Simulation summary

When Sn3SbF9 in Pbcm is calculated with r²SCAN, the mean Bader charge (Sn) is 1.62 e, the mean Bader charge (Sb) is 2.23 e and the mean Bader charge (F) is -0.79 e.
We ran r²SCAN on double perovskite LiSm2OsO6 and found that its rms displacement along one axis at 0 K (Li) is 0.089 Å, its rms displacement along one axis at 0 K (Sm) is 0.032 Å, its rms displacement along one axis at 0 K (Os) is 0.026 Å and its rms displacement along one axis at 0 K (O) is 0.055 Å.
We ran r²SCAN on orthorhombic ThGa in #62 and found that its shear modulus is 46.6 GPa, its Young's modulus is 117 GPa, its Poisson ratio is 0.26, its density is 9.70 g/cm³, its hydrostatic bulk modulus is 79.5 GPa and its universal anisotropy index is 0.30.
When triclinic C11H11Br2NO5 in #2 is calculated with r2SCAN+rVV10, the hole mass (at 5° from [1−11]) is 4.3 m_e and the hole mass (at 27° from [11−1]) is 16 m_e.
We ran r²SCAN on TiRhAs in F-43m and found that its mean electron mass is 0.67 m_e.
We ran r2SCAN with spin–orbit coupling on rhombohedral CdInPSe in #160 (remark: The undoped crystal's own electrons and holes change the coefficient by 10 μV/K or more up to 10¹⁸ per cm³ at 900 K, and the second set's often at heavier doping and lower temperature too. Those values hang on the gap, and on giving electrons and holes the same relaxation time. r2SCAN usually makes a gap too narrow. HSE06 gives these bands a gap of 1.29 eV) and found that its undoped Seebeck coefficient with scattering by density of states (600 K) is -772 μV/K and its undoped Seebeck coefficient with scattering by density of states (900 K) is -504 μV/K.
When monoclinic GaCl3 in #12 is calculated with rVV10, the energy of formation is -1.23 eV/atom. When it is measured, the formation enthalpy is -525 kJ/mol (298 K, thermochemical tables).
When tetragonal NdCoSi3 in #107 is calculated with r²SCAN, the rms displacement along one axis at 298 K (Nd) is 0.070 Å, the rms displacement along one axis at 298 K (Co) is 0.063 Å and the rms displacement along one axis at 298 K (Si) is 0.080 Å.
When a bilayer with PtSTe on top of GaSe is calculated with HSE06 with r2SCAN's spin-orbit shift, the calculated lower sheet's gap is 2.983 eV and the calculated upper sheet's gap is 1.230 eV.
We ran r2SCAN+U on Li2MgMn3O8 in P4332 and found that its quadrupole coupling size (Mg) is 5.85 MHz, its highest NQR line (Mg) is 1.75 MHz, its field gradient Vzz (Mn) is -1.50 ×10²¹ V/m², its field gradient's asymmetry (Mn) is 0.80, its quadrupole coupling size (Mn) is 12.0 MHz and its highest NQR line (Mn) is 3.27 MHz.
When monoclinic Y6CN2 (10-1) in #12 is calculated with r2SCAN+rVV10, the surface energy is 1.24 J/m2.
When a vacant nitrogen site in monoclinic C18H6F6N2O4 in #14 (in equilibrium with the phases into which the crystal would decompose) is calculated with r2SCAN+rVV10 with HSE06 band edges, the formation energy with Fermi level at valence band top (charge +1) is 1.01 eV, the formation energy with Fermi level at valence band top (charge 0) is 1.27 eV and the formation energy with Fermi level at valence band top (charge -1) is 3.83 eV.
We ran r²SCAN on triclinic Lu3Y13O24 in #1 (remark: signs depend on the cell's orientation) and found that its piezoelectric strain coefficient (d31) is 0.0 pC/N, its piezoelectric strain coefficient (d32) is 0.0 pC/N, its piezoelectric strain coefficient (d33) is 0.1 pC/N, its piezoelectric strain coefficient (d34) is 0.1 pC/N, its piezoelectric strain coefficient (d35) is 0.0 pC/N and its piezoelectric strain coefficient (d36) is 0.1 pC/N.
We ran r²SCAN on monoclinic Mg4PdGa in #15 and found that its absorption of a small sphere in water (400 to 700 nm) is 13 μm²/μm³ and its absorption of a small sphere in water (700 to 1350 nm) is 2.8 μm²/μm³.
When a bilayer with ZrS3 on top of phosphorene is calculated with r2SCAN+rVV10 with HSE06 band edges, the electron barrier from the lower sheet into the upper is -0.788 eV.
We ran r²SCAN on Ba2SrFeN3 in P61 and found that its largest atomic moment is 1.60 μB, its magnetisation is 0.00 T and its lead of parallel spins over the best other order is -55 meV per magnetic atom.
We ran r2SCAN+rVV10 on rhombohedral FrPaAs2 in #166 and found that its electron mass (in the ab plane) is 9.6 m_e and its electron mass (along c) is 4.1 m_e.
We ran r2SCAN+rVV10 on tetragonal Sr5Sb2OS in #123 and found that its mean Bader charge (Sr) is 1.44 e, its mean Bader charge (Sb) is -2.04 e, its mean Bader charge (O) is -1.54 e and its mean Bader charge (S) is -1.58 e.
We ran r²SCAN on orthorhombic YRh2B2C in #69 and found that its volume is 12.3 Å³/atom.
When trigonal NbVGeC in #164 is calculated with r²SCAN, the mean Bader charge (Nb) is 1.36 e, the mean Bader charge (V) is 1.28 e, the mean Bader charge (Ge) is -0.83 e and the mean Bader charge (C) is -1.81 e.
We ran PBEsol on tetragonal Co4Ni3 in #139 and found that its density of states within about 0.2 eV of the Fermi level is 1.119 states/eV per atom, its spin polarisation near the Fermi level is -72.65 % and its largest spin moment on one atom is 1.623 μB.
When tetragonal Rb2PdF5 in #123 is calculated with HSE06, the calculated band gap is 2.97 eV.
When monoclinic NaV3O8 in #11 is calculated with HSE06, the calculated band gap is 3.02 eV.
When hexagonal LiCaSn in #187 is calculated with r²SCAN, the absorption of a small sphere in water (400 to 700 nm) is 16 μm²/μm³ and the absorption of a small sphere in water (700 to 1350 nm) is 4.5 μm²/μm³.
We ran r²SCAN on the (31-2) surface of Mo3Al8 in C2/m (ending in Mo3Al8 over Mo3Al8) and found that its tensile surface stress averaged over directions is 3.1 N/m.
When orthorhombic Ba2FeS3 in #62 is calculated with r2SCAN+rVV10, the nearest neighbours (Fe–S) is 2.33 Å and the nearest neighbours (Ba–S) is 3.08 Å.
We ran r²SCAN on tetragonal CaIr2GaSi in #129 and found that its unscreened plasma energy of free electrons is 4.20 eV, its least unscreened plasma energy over polarisations is 3.87 eV, its lowest plasmon is 18.87 eV, its sunlight absorbed by an opaque piece is 42 %, its daylight through a 10 nm film is 25 % and its width of hyperbolic range is 0.00 eV.
When Ti2TaCu6 in P6/mmm (at 1.5 GPa) is calculated with EAM (force field), the volume is 13.7 Å³/atom.
When monoclinic ordered Sc3As2Te0.5S0.5 in #12 is calculated with PBEsol, the longitudinal speed of sound in a polycrystal is 5.790 km/s, the transverse speed of sound in a polycrystal is 3.423 km/s and the elastic Debye temperature is 415.4 K.
We ran MACE-MPA-0 (machine-learned potential) on a neutral vacant phosphorus site (next to 6 Ru and 3 Zr) in trigonal ZrRuP in #157 (27-atom cell, from the pure elements) and found that its defect formation energy is 2.65 eV.
When a vacancy of Ga next to a vacancy of O in InGaZnO4 in P2/m (an ordered alloy) is calculated with HSE06 (remark: the host may rearrange around v_Ga–v_O(+2); a lower state of v_Ga–v_O(+2) may be missing), the metastable transition level above valence band (+2/+1) is 1.20 eV and the metastable transition level below conduction band (+2/+1) is 1.78 eV.
We ran r2SCAN+U on orthorhombic CsVOF3 in #55 and found that its energy above hull is 0.0 meV/atom and its density is 4.13 g/cm³.